Values from experiment

In the laboratory, PrH2 (Fm-3m, Z = 4, diffraction) shows a conventional cell volume of 167.9 Å³.
According to lab measurements, K3Nb3B2O12 (P-62m, Z = 1, diffraction) has a conventional cell volume of 265.8 Å³.
In the laboratory, Mg3P2 (Mn2O3 type, Ia-3, 80 atoms per cell) shows a conventional cell volume of 1732 Å³.
According to lab measurements, Rh2MnSn (L2_1 Heusler, Fm-3m, Z = 4, 293 K) has a conventional cell volume of 243.2 Å³.